Computed values

[LDA] ε-Ti2N, under biaxial strain of +3.6% in the (001) plane: theoretical band gap = 0.0 eV
[r2SCAN+rVV10] LaPd3H in Pm-3m: density = 10.05 g/cm³, cohesive energy = 4.57 eV/atom, states at Fermi level = 0.34 per eV per atom
[PBE] FePd3 in P63/mmc: density = 10.59 g/cm³, energy above competing phases = -34 meV/atom, cohesive energy = 4.11 eV/atom, states at Fermi level = 0.54 per eV per atom
[LDA] cubic Ag2O, neutral Va(Ag) center, 48-atom supercell: mean outward shift of the defect site's first shell of neighbours = -0.311 Å, largest shift of a host atom = 0.311 Å
[r2SCAN] YUAs2 in Fd-3m: theoretical band gap = 0.0 eV
[HSE06] Cu2MgO2 in P41212: net magnetic moment = 0.0 μB/atom
[HSE06] chalcopyrite ZnSnAs2 in I-42d: theoretical least direct gap = 0.76 eV; vs observed: band gap = 0.73 eV
[HSE06] Rb2ZrBr2Cl4 in I4/m: theoretical band gap = 4.3 eV; vs observed: Rb2ZrBr2Cl4 (alloy, Fm-3m): optical gap = 3.78 eV (optical band gap)
[linear response in PBEsol] YTe in P4/nmm: electron-phonon coupling λ = 0.45
[r2SCAN+rVV10] Li4SrP2 in R-3m: net magnetic moment = 0.0 μB/atom
[r2SCAN+rVV10] HgIn2Se4 in Pc: hole mass in the heaviest direction = 1.42 mₑ, holes' distance to the next band at their edge = 0.04 eV, electrons' least distance to the next band, among the states near their edge = 0.84 eV, holes' least distance to the next band, among the states near their edge = 0.00 eV, mean mass of the heavier carrier = 1.24 mₑ
[r2SCAN] TlPF6 in Fm-3m: density = 3.33 g/cm³, energy above competing phases = 44 meV/atom, cohesive energy = 4.01 eV/atom; vs observed: TlPF6 (phase not stated): density = 4.6 g/cm³ (298 K)